Simulation summary

compound & symmetry & system & method & remark & computed band gap [eV] & expt. \\
\hline
MgMn₂Sb₂ & P4₂/nmc & - & r2SCAN+rVV10 & - & 0.73 & - \\
ordered Mg₀.₅Zn₀.₅O & Cmmm & initial structure: Cmmm, form 1 & GW (G₀W₀@PBEsol) & - & 3.71 & Mg0.5Zn0.5O (alloy): band gap 4.5 eV (film) \\
KTaO₂ & R3̄m & - & HSE06 & - & 2.19 & - \\
WHfN₂ & P6̄m2 & - & WC & - & 0.00 & - \\
YAlO3 & R-3c & - & DD-r2SCANH with spin-orbit coupling & - & 7.96 & - \\
KBe₂(BO₃)F₂ & R32 & - & DD-r2SCANH & - & 11.21 & optical gap 8.45 eV (UV absorption edge) \\
Tc₅ZnGa₃Si₆ & Cc & - & HSE06 & - & 1.37 & - \\
BaHgO2 & P63/mmc & start: r²SCAN & GW (G₀W₀@r2SCAN) & - & 4.50 & - \\
VRuAs & P-62m & - & HSE06 & - & 0.00 & - \\
cubic Mg₂Ge & - & - & r2SCAN & - & 0.44 & band gap 0.53 eV (300 K, indirect) \\
K₂ZnTe₂ & Ibam & - & r2SCAN & - & 2.39 & band gap 3.0 eV (powder, optical) \\
MgZn₂Te₃ & I4̄m2 & - & HSE06@PBE & - & 2.38 & - \\
Al₂BP₃ & P3m1 & (0001) in-plane biaxial strain of -0.8% & HSE06 & - & 1.54 & - \\
AlB₂N₂P & P3m1 & (0001) in-plane biaxial strain of -2% & HSEsol & - & 0.28 & - \\
SnSiO₃ & R3̄ & - & PBEsol & - & 1.70 & - \\
Li₅NiN₂ & P6/mmm & - & r2SCAN & - & 0.00 & - \\
ZnS & F4̄3m & cell parameters taken from ZnSe & GW (G₀W₀@PBE) & - & 2.62 & unstrained ZnS (zincblende, F-43m): band gap 3.7 eV (300 K) \\
Sr3Tb2Si3O12 & Ia-3d & - & HSE06 & 4f levels left out & 5.05 & - \\
Li3NbO4 & Pmn21 & - & DD-r2SCANH with spin-orbit coupling & - & 8.76 & - \\
CaSi2 & Cmmm & - & r2SCAN & - & 0.00 & CaSi2 (Cc type, tetragonal): band gap 0 eV (a metal, no gap) \\
KReN₂ & P6₃/mmc & - & HSE06 & - & 0.30 & - \\
Cs₂Al₂O₃(O₂) & C2/m & - & HSE06 & - & 5.26 & - \\
BiInGeO₆ & P312 & - & HSE06 & - & 2.19 & - \\
AlTaC₂ & R3̄m & - & r2SCAN & - & 0.00 & - \\